DFT results

Q: What does r2SCAN meta-GGA give for Cs5Tl9 (P-62m)?
A: The cell volume per atom is 43.1 Å³/atom.

When ZrNi3 (P63/mmc) is measured, the volume is 13.13 Å³/atom (diffraction).
Task: estimate the r2SCAN meta-GGA result for D019 ZrNi3 (P63/mmc).
Answer: cell volume per atom 12.8 Å³/atom

Q: What does r2SCAN meta-GGA give for Zr2Fe2Ge2C (C2/m)?
A: The cell volume per atom is 14.7 Å³/atom.

In the lab, NaSi3BO8 (P-1) shows a volume of 11.33 Å³/atom (diffraction).
Q: What does r2SCANh give for NaSi3BO8 (P-1)?
A: The cell volume per atom is 11.2 Å³/atom.

Task: estimate the DFT (PBEsol) result for KCd2BO3F2 (R32).
Answer: cell volume per atom 19.7 Å³/atom

Q: What does r2SCAN+U+rVV10 give for CdMnGeCl6 (P42nm)?
A: The cell volume per atom is 24.4 Å³/atom.

Task: estimate the DFT (PBEsol) result for BaGeP2 (I-42d).
Answer: cell volume per atom 25.1 Å³/atom

Task: estimate the PBE+U result for CdCoRhO4 (Pnma).
Answer: cell volume per atom 10.4 Å³/atom

Task: estimate the r2SCAN meta-GGA result for Ti2Co11 (R-3m).
Answer: cell volume per atom 11.7 Å³/atom

Q: What does r2SCAN+U give for BaZnTiF7 (P21/c)?
A: The cell volume per atom is 13.4 Å³/atom.

Task: estimate the r2SCAN meta-GGA result for Cr5Te6Se2 (C2/m).
Answer: cell volume per atom 24.5 Å³/atom

Task: estimate the r2SCAN meta-GGA result for Ba2Mg5Ag3 (Ibam).
Answer: cell volume per atom 28.1 Å³/atom